Scandium
Electron affinity: 0.18 eV

Titanium
Electron affinity: 0.076 eV

Vanadium
Electron affinity: 0.53 eV

Chromium
Electron affinity: 0.68 eV

Manganese
Electron affinity: no stable anion

Iron
Electron affinity: 0.15 eV